Computed values

With r2SCAN, we obtain for ordered ScAuSn0.5Si0.5 [Pm, no. 6] a 5p-projected electron count per Sn site in the occupied bands of 3.3, a centroid of the occupied Sn 5p PDOS (E_VBM = 0) of -2.89 eV, a 3p-projected electron count per Si site in the occupied bands of 3.3 and a centroid of the occupied Si 3p PDOS (E_VBM = 0) of -3.00 eV.
Calculations on ZrMo3Ga2C2 [P3m1] with r2SCAN+SOC yield a DOS near E_F (about ±0.2 eV) of 0.428 states/eV per atom.
With r2SCAN, we obtain for Ca2Ag2Ge [C2/m] a R at λ = 450 nm of 52 %, a R at λ = 550 nm of 50 %, a R at λ = 633 nm of 51 % and a R at λ = 650 nm of 51 %.
With r2SCAN, we obtain for double perovskite Ba2InNbO6 an energy separation to the next conduction band at the CBM of 0.63 eV, a minimum splitting between the top two valence bands near the VBM of 0.00 eV, a hole effective mass in the lightest direction of 2.14 m₀, a hole effective mass in the heaviest direction of 2.14 m₀, a splitting between the spin-up and spin-down valence band maxima of 0.00 eV and a vertical energy spacing from the valence band edge to the next band below of 0.00 eV.
Calculations on Br1 Ga1 Ge1 [Cmcm, no. 63] with r2SCAN+rVV10 yield an elastic modulus c44 of 20.7 GPa, an elastic modulus c55 of 16.6 GPa and an elastic modulus c66 of 13.5 GPa.
With r2SCAN+U and HSE06, we obtain for Y2MnFeO6 [P21/c] a total (electronic + ionic) dielectric constant of 22.4.
Calculations on 4H-SiC (under an applied pressure of 7.5 GPa) with r2SCAN yield a Voigt–Reuss–Hill shear modulus of 210.2 GPa, a Young's modulus (Voigt–Reuss–Hill average) of 495.2 GPa, a single-crystal elastic constant C11 of 567.5 GPa, a single-crystal elastic constant C12 of 135.4 GPa and a single-crystal elastic constant C13 of 68.75 GPa. As measured, SiC (4-layer polytype, P63mc) at ambient pressure has a Young's modulus of 435 GPa (ceramic, mixed 4H/6H, powder with 0.6 wt% O, 3.21 g/cm3). As measured, SiC (alpha, P63mc) at ambient pressure has a shear modulus of 192 GPa (293 K). As measured, SiC (hexagonal (4H, 6H), P63mc) at ambient pressure has a C11 of 502 GPa (single crystal, one value given for both 4H and 6H), a C12 of 95 GPa (single crystal, one value given for both 4H and 6H) and a C13 of 56 GPa (single crystal, one value given for both 4H and 6H).
Calculations on Cu1 Ni1 Sc1 Sn1 [F-43m, no. 216] with PBEsol yield a ΔE_f of -0.50 eV atom⁻¹.
With optPBE-vdW, we obtain for L12 NpGa3 a magnetization M of 0.00 μ_B/atom.
With a hydrogen-like model (on r2SCAN's band mass), we obtain for interstitial Zn in zinc-blende CdSe [F-43m] (remark: a hydrogen-like estimate) a donor energy level below the bottom of the conduction band of 0.02 eV and a deepest defect level measured from the nearest band edge of 0.06 eV.
With PBE+D3, we obtain for Gd1 O3 Sc1 [Pnma, no. 62] a unit-cell parameter a of 5.744 Å, a b of 7.938 Å and a lattice constant c of 5.473 Å. As measured, Gd1 O3 Sc1 (Pnma) has a = 5.742, b = 7.926, c = 5.482 Å (diffraction, on the paper's own axes).
Calculations on Ba2 O6 Os1 Zn1 [Fm-3m, no. 225] with r2SCAN yield a main component V_zz of the EFG tensor at Ba of 0.00 ×10²¹ V/m², a main component V_zz of the EFG tensor at Zn of 0.00 ×10²¹ V/m², a main component V_zz of the EFG tensor at Os of 0.00 ×10²¹ V/m², a main component V_zz of the EFG tensor at O of 7.12 ×10²¹ V/m², an asymmetry parameter of the electric field gradient at O of 0.00 and an abs(C_Q) for O of 4.41 MHz.
Calculations on ZnInF5 [C2/c] with r2SCAN shifted to the HSE06 gap yield a 589 nm refractive index for polarization 3° off the c-axis of 1.47, a n(589 nm) nearly ⊥ bc of 1.48 and a b-axis refractive index at 589 nm of 1.49.
With r2SCAN, we obtain for Hf1 N1 Sc1 Zr2 [P4/mmm, no. 123] an abs(C_Q) for Hf of 3152 MHz, a position of the highest-frequency peak in the hafnium NQR spectrum of 676 MHz, a main component V_zz of the EFG tensor at Zr of -14.0 ×10²¹ V/m², an asymmetry parameter of the electric field gradient at Zr of 0.00, an abs(C_Q) for Zr of 59.6 MHz and a position of the highest-frequency peak in the zirconium NQR spectrum of 17.9 MHz.
With r2SCAN, we obtain for PrRu2Al10 [Cmcm] an interband ε_2 at 3 eV of 21 and an interband ε_2 at 5 eV of 12.
With MACE-MPA-0 (machine-learned potential), we obtain for O3 W1 [Pbcn, no. 60] (under an applied pressure of 8 GPa) a volume of 12.8 Å³/atom. Experiment gives O3 W1 (P21/c) at ambient pressure a volume of 13.22 Å³/atom (diffraction).
With HSE06+SOC, we obtain for n-type carriers in Ge1 N2 Zn1 [P2_1/c, no. 14] a maximum power factor per unit relaxation time (PF/τ) at 300 K of 1.9 ×10¹⁰ W/(m K² s), a maximum power factor per unit relaxation time (PF/τ) at 600 K of 5.4 ×10¹⁰ W/(m K² s) and a maximum power factor per unit relaxation time (PF/τ) at 900 K of 9.6 ×10¹⁰ W/(m K² s).
Calculations on rock-salt HgTe [Fm-3m, no. 225] with PET-OMat-S (machine-learned potential) yield a volume of 29.1 Å³/atom. Experimentally, HgTe (F-43m) has a volume of 33.85 Å³/atom (diffraction).
Calculations on Ba3 Mg1 O8 Si2 [P-3, no. 147] with r2SCAN yield a hole eff. mass (ab plane) of 18 m₀ and a hole effective mass along [001] of 2.2 m₀.
Calculations on LaRh2In3 [P6/mmm] with r2SCAN yield a unit-cell parameter a of 5.902 Å, a lattice constant c of 4.306 Å, a mass per unit volume of 8.810 g/cm³, an average nearest-neighbour interatomic distance of 2.856 Å and a mean In–neighbor distance (8 nearest neighbors) of 2.848 Å.
Calculations on Cl4 Tl1 V1 [I4_1/amd, no. 141] with r2SCAN+U+rVV10 yield a hole eff. mass (ab plane) of 5.9 m₀ and a hole effective mass along [001] of 0.97 m₀.
With BLYP, we obtain for Al3 Rh1 Ru3 Ta1 [Amm2, no. 38] a volume of 14.7 Å³/atom.
With r2SCAN+rVV10 with dielectric-dependent hybrid r2SCAN band edges, we obtain for Fm-3m MgO(100) on Fd-3m Ge(100) (remark: this method missed its lab check) a valence band lineup (MgO measured from Ge) of -2.84 eV and a conduction band lineup (MgO measured from Ge) of 5.31 eV. In experiments on the interface of Ge with MgO, the valence band offset is 3.68 eV (Ge's edge is the higher, MgO film on n-type Ge(001), XPS core-level) and the conduction band offset is 3.48 eV (MgO's edge is the higher, from measured valence offset and band gaps 7.83 and 0.67 eV, XPS core-level).
Calculations on C4 Cr2 Ta1 Zr1 [P2/m, no. 10] with r2SCAN+rVV10 (remark: not the ground state) yield a volume of 10.5 Å³/atom.